Computed values

Formula; Space group; System; Functional; Remark; Result; lab value
Ni14AlGe; P4/mmm; -; DFT (r2SCAN); -; "E_hull 31 meV/atom; cohesive energy of the solid 4.67 eV per atom; DOS at the Fermi level 1.14 per eV per atom; unrenormalized Sommerfeld coefficient γ0 42.9 mJ/(mol K²); crystallographic density Dx 8.86 g/cc"; -
Hf10VSb5; I422; -; DFT (r2SCAN); -; "E_hull 0.0 meV/atom; cohesive energy of the solid 5.57 eV per atom; DOS at the Fermi level 0.66 per eV per atom; unrenormalized Sommerfeld coefficient γ0 25.1 mJ/(mol K²); crystallographic density Dx 12.01 g/cc; formation energy E_f calculated with spin–orbit coupling (SOC) -0.506 eV per atom"; -
Ca2NF; R-3m; -; PET-OMAD-S (machine-learned potential); -; "lowest ω_opt(Γ) (< 0 if imaginary) 140.2 cm^-1; direction-averaged CLTE at 300 K 25.43 ppm/K; linear thermal expansivity normal to the c-axis at 300 K 19.55 ppm/K; CTE ∥ c at 300 K 37.19 ppm/K; Grüneisen parameter at 300 K 2.115; Cp at 300 K 90.92 J/(mol K)"; -
SrScPt; P4/nmm; -; r2SCAN+rVV10, harmonic; -; "band-edge frequency ratio f_upper/f_lower of the first phononic bandgap calculated with r2SCAN (1 if no gap exists) 1.08; DFT-r2SCAN zero point energy 22.7 meV/atom; entropy of lattice vibrations at 298 K at the r2SCAN level 130.2 J/(mol K)"; -
zinc-blende MnSe; F-43m; -; DFT (r2SCAN); -; "vib. entropy (50 K) 11.6 J/(mol K); vib. entropy (100 K) 29.2 J/(mol K); vib. entropy (200 K) 56.8 J/(mol K); vib. entropy (298 K) 75.2 J/(mol K); vib. entropy (600 K) 109.0 J/(mol K); vib. entropy (1000 K) 134.4 J/(mol K)"; MnSe (Fm-3m): standard entropy = 90.8 J/(mol K) (298.15 K, evaluated compilation)
Na3PaU2S6; C2/m; -; DFT (r2SCAN); -; "E_hull 15 meV/atom; cohesive energy of the solid 4.93 eV per atom; DOS at the Fermi level 0.30 per eV per atom; unrenormalized Sommerfeld coefficient γ0 8.5 mJ/(mol K²); crystallographic density Dx 5.80 g/cc; formation energy E_f calculated with spin–orbit coupling (SOC) -1.736 eV per atom"; -
TaW2Mo2; R-3m; -; PBEsol+DMFT; -; Sommerfeld parameter γ 5.435 mJ/(mol K²); -
VFe14Co; Cmmm; -; DFT (r2SCAN); -; "E_hull 10 meV/atom; cohesive energy of the solid 4.73 eV per atom; DOS at the Fermi level 0.55 per eV per atom; unrenormalized Sommerfeld coefficient γ0 20.8 mJ/(mol K²); crystallographic density Dx 7.92 g/cc"; -
K3LiSi4; Pnma; -; DFT (r2SCAN); -; "vib. entropy (50 K) 37.6 J/(mol K); vib. entropy (100 K) 103.2 J/(mol K); vib. entropy (200 K) 202.4 J/(mol K); vib. entropy (298 K) 271.2 J/(mol K); vib. entropy (600 K) 404.0 J/(mol K); vib. entropy (1000 K) 504.0 J/(mol K)"; -
Cr(SO4)2Cl; C2/m; -; r2SCAN+U+rVV10; -; "E_hull 144 meV/atom; DOS at the Fermi level 0.36 per eV per atom; unrenormalized Sommerfeld coefficient γ0 10.3 mJ/(mol K²); crystallographic density Dx 2.89 g/cc"; -
LaCO; C2/m; -; a learned potential, harmonic, at constant volume, on a structure that the potential relaxed and DFT didn't; -; harmonic heat capacity at 298 K by a learned potential 61.2 J/(mol K); -
Rh3Ni2; R-3m; -; PBEsol+DMFT; -; Sommerfeld parameter γ 31.405 mJ/(mol K²); -
MgPd5; Cmmm; at 4.5 gigapascals; PBEsol+DMFT; -; Sommerfeld parameter γ 10.368 mJ/(mol K²); -
IrCo2; C2/m; (001) surface, d_slab = 11.6 Å; PBEsol+DMFT; -; Sommerfeld parameter γ 38.73 mJ/(mol K²); -
BaCuSb; P-6m2; -; DFT (r2SCAN); -; "lowest ω_opt(Γ) (< 0 if imaginary) 86.82 cm^-1; direction-averaged CLTE at 300 K 12.10 ppm/K; linear thermal expansivity normal to the c-axis at 300 K 12.96 ppm/K; CTE ∥ c at 300 K 10.37 ppm/K; Grüneisen parameter at 300 K 1.508; Cp at 300 K 74.31 J/(mol K)"; -
CaTiSiO5; C2/c; -; DFT (r2SCAN); -; "vib. entropy (50 K) 6.4 J/(mol K); vib. entropy (100 K) 27.2 J/(mol K); vib. entropy (200 K) 80.8 J/(mol K); vib. entropy (298 K) 130.4 J/(mol K); vib. entropy (600 K) 243.2 J/(mol K); vib. entropy (1000 K) 337.6 J/(mol K)"; CaTiSiO5 (P21/c): standard entropy = 129.2 J/(mol K) (298.15 K)
Sc2Co21B6; Fm-3m; -; DFT (r2SCAN); -; "vib. entropy (50 K) 29 J/(mol K); vib. entropy (100 K) 157 J/(mol K); vib. entropy (200 K) 450 J/(mol K); vib. entropy (298 K) 679 J/(mol K); vib. entropy (600 K) 1143 J/(mol K); vib. entropy (1000 K) 1502 J/(mol K)"; -
Sc2CoAl4Si2; I4/mmm; -; DFT (r2SCAN); -; "E_hull 0.0 meV/atom; cohesive energy of the solid 4.64 eV per atom; DOS at the Fermi level 0.23 per eV per atom; unrenormalized Sommerfeld coefficient γ0 4.95 mJ/(mol K²); crystallographic density Dx 3.52 g/cc"; -
NbIrAl2; P4/mmm; -; PET-OMAD-S (machine-learned potential); -; "lowest ω_opt(Γ) (< 0 if imaginary) 127.7 cm^-1; direction-averaged CLTE at 300 K 8.507 ppm/K; Grüneisen parameter at 300 K 1.813; Cp at 300 K 90.72 J/(mol K); entropy at 298.15 K 108.40 J/(mol K)"; -
Y2MgSe; R-3m; -; r2SCAN+rVV10; -; "E_hull 87 meV/atom; cohesive energy of the solid 4.29 eV per atom; DOS at the Fermi level 0.67 per eV per atom; unrenormalized Sommerfeld coefficient γ0 6.32 mJ/(mol K²); crystallographic density Dx 4.32 g/cc"; -
Ta2NiPd6; P42/mnm; -; DFT (r2SCAN); -; "E_hull 34 meV/atom; cohesive energy of the solid 5.42 eV per atom; DOS at the Fermi level 0.48 per eV per atom; unrenormalized Sommerfeld coefficient γ0 10.17 mJ/(mol K²); crystallographic density Dx 13.23 g/cc; formation energy E_f calculated with spin–orbit coupling (SOC) -0.405 eV per atom"; -
amorphous Si/Al-doped HfO2 (10 cation % Si and 5 cation % Al); -; -; r2SCAN+rVV10; a learned potential made the glass; "phonon contribution to the entropy at 300 K 2.32 k_B per atom; zero-point energy 72.3 meV/atom"; -
Ir2Al8Si; C2/m; -; DFT (r2SCAN); -; "E_hull 54 meV/atom; cohesive energy of the solid 4.82 eV per atom; DOS at the Fermi level 0.21 per eV per atom; unrenormalized Sommerfeld coefficient γ0 5.5 mJ/(mol K²); crystallographic density Dx 6.20 g/cc; formation energy E_f calculated with spin–orbit coupling (SOC) -0.486 eV per atom"; -
YTi3O6; R3; -; PBEsol+DMFT; -; Sommerfeld parameter γ 20.85 mJ/(mol K²); -
Ba3SrIr2O9; P-3m1; -; DFT (r2SCAN); -; "E_hull 9 meV/atom; cohesive energy of the solid 5.32 eV per atom; DOS at the Fermi level 0.16 per eV per atom; unrenormalized Sommerfeld coefficient γ0 5.7 mJ/(mol K²); crystallographic density Dx 7.73 g/cc; formation energy E_f calculated with spin–orbit coupling (SOC) -2.155 eV per atom"; -
beta-NbON; -; -; DFT (r2SCAN); -; "constant-volume heat capacity at 50 K 3.9 J/(mol K); constant-volume heat capacity at 100 K 16.2 J/(mol K); constant-volume heat capacity at 200 K 39.3 J/(mol K); constant-volume heat capacity at 298 K 52.8 J/(mol K); constant-volume heat capacity at 600 K 67.8 J/(mol K); constant-volume heat capacity at 1000 K 72.0 J/(mol K)"; -
KTl2Sb; Cmcm; -; r2SCAN+rVV10; -; "E_hull 20 meV/atom; cohesive energy of the solid 2.37 eV per atom; DOS at the Fermi level 0.19 per eV per atom; unrenormalized Sommerfeld coefficient γ0 1.80 mJ/(mol K²); crystallographic density Dx 7.01 g/cc; formation energy E_f calculated with spin–orbit coupling (SOC) -0.263 eV per atom"; -
Cs3Nb2Br9; P63/mmc; -; r2SCAN+rVV10; -; "constant-volume heat capacity at 50 K 190 J/(mol K); constant-volume heat capacity at 100 K 280 J/(mol K); constant-volume heat capacity at 200 K 328 J/(mol K); constant-volume heat capacity at 298 K 339 J/(mol K); constant-volume heat capacity at 600 K 347 J/(mol K); constant-volume heat capacity at 1000 K 349 J/(mol K)"; -
Ni3Au2Ga2; R-3m; -; PBEsol+DMFT; -; Sommerfeld parameter γ 11.263 mJ/(mol K²); -
EuY2S3; P-3m1; -; DFT (r2SCAN); -; "E_hull 1 meV/atom; cohesive energy of the solid 5.55 eV per atom; DOS at the Fermi level 0.35 per eV per atom; unrenormalized Sommerfeld coefficient γ0 4.98 mJ/(mol K²); crystallographic density Dx 5.30 g/cc"; -
Sr2Ca6Pt; Fm-3m; -; DFT (r2SCAN); -; "E_hull 11 meV/atom; cohesive energy of the solid 2.70 eV per atom; DOS at the Fermi level 0.57 per eV per atom; unrenormalized Sommerfeld coefficient γ0 12.15 mJ/(mol K²); crystallographic density Dx 2.70 g/cc; formation energy E_f calculated with spin–orbit coupling (SOC) -0.269 eV per atom"; -
Hf2TaBi; P4/mmm; -; DFT (r2SCAN); -; "E_hull 72 meV/atom; cohesive energy of the solid 5.83 eV per atom; DOS at the Fermi level 0.61 per eV per atom; unrenormalized Sommerfeld coefficient γ0 5.80 mJ/(mol K²); crystallographic density Dx 14.52 g/cc; formation energy E_f calculated with spin–orbit coupling (SOC) -0.067 eV per atom"; -